DFT results

When Ni₂IrPt₂ in No. 166 is calculated with DFT (r2SCAN), the local magnetic moment on Ni is 1.01 μ_B, the local magnetic moment on Ir is 0.62 μ_B and the local magnetic moment on Pt is 0.26 μ_B.
When K₂NaNbO₈ in No. 121 is calculated with DFT (r2SCAN), the static εr is 14.9.
We ran r2SCAN+D3(BJ) on Hg2SO4 in P2/c (+1.2% biaxial strain in the (001) plane) and found that its cell volume per atom is 16.8 Å³/atom. Measurements on unstrained Hg2SO4 (P2/c) find a volume of 16.59 Å³/atom (295 K, diffraction).
We ran DFT (r2SCAN) on Li4TiO4 in Cmcm and found that its effective mass of electrons along the crystallographic c axis is 3.8 m₀, its electron effective mass me* along the b direction is 14 m₀ and its me* along a is 26 m₀.
When Nd substituting for La in rhombohedral LaGaO3 in R-3c (12.5% Nd) is calculated with DD-RSH-CAM (remark: doubtful), the calculated largest energy gap near the Fermi level is 6.841 eV. Measurements on undoped LaGaO3 (orthorhombic perovskite, Pnma) find a band gap of 4.4 eV.
We ran hybrid DFT (HSE06) on BaIn₄GeSi₂ in No. 123 and found that its cell volume per atom is 25.9 Å³/atom.
We ran GAM on ordered HgS₀.₂Te₀.₈ in No. 44 and found that its ΔHf is -0.02 eV atom⁻¹.
We ran DFT (r2SCAN) on germanium replacing indium (site 1 of 4) in In₄Al₃P₆As in No. 160 (substituted fraction x = 1/12) and found that its substitution energy E_sub is 1.56 eV.
We ran r2SCAN with spin–orbit coupling on hole transport in matlockite-type LaOCl and found that its Seebeck coefficient at 300 K and a carrier concentration of 1e+18 cm⁻³ is 724 μV K⁻¹, its Seebeck coefficient at 300 K and a carrier concentration of 1e+19 cm⁻³ is 526 μV K⁻¹, its Seebeck coefficient at 300 K and a carrier concentration of 1e+20 cm⁻³ is 336 μV K⁻¹ and its Seebeck coefficient at 300 K and a carrier concentration of 1e+21 cm⁻³ is 166 μV K⁻¹.
When ZrTa₃C₄ in No. 12 (under uniaxial strain of -0.8% in the [100] direction) is calculated with DFT (PBEsol), the calculated electronic band gap is 0.00 eV.
We ran r2SCAN+U on Mn₃(P₂O₇)₂ in No. 2 and found that its μ0M is 0.55 T.
We ran r2SCAN+rVV10 on InAlSb2 in R3m and found that its specific isochoric heat capacity cv at T = 298 K is 0.244 kJ/(kg K).
When BiMgRuO₆ in No. 163 is calculated with DFT (r2SCAN), the energy separation to the next valence band of the same spin is 0.00 eV.
We ran r2SCAN shifted to the HSE06 gap on AuSiF₆ in No. 2 and found that its refractive index n at 62° from [010] (λ = 589 nm) is 1.49, its n at 589 nm along the indicatrix axis 12° from the crystallographic c axis is 1.62 and its refractive index at 589 nm for light polarized at 24° to a is 1.65.
When a-Ta₁₈.₄Ge₇.₉Zn₂.₈Al₂.₅O₆₈.₄ is calculated with r2SCAN+rVV10 (remark: a learned potential made the glass), the amorphous limit of thermal conductivity (Cahill–Pohl) at 300 K is 0.78 W m⁻¹ K⁻¹, the Cahill–Pohl κ_min in the high-temperature limit is 0.84 W m⁻¹ K⁻¹, the P-wave velocity VP is 4.07 km s⁻¹ and the transverse speed of sound is 2.28 km s⁻¹.
We ran DFT (r2SCAN) on CaV2O5 in Pmmn and found that its cell volume per atom is 12.4 Å³/atom.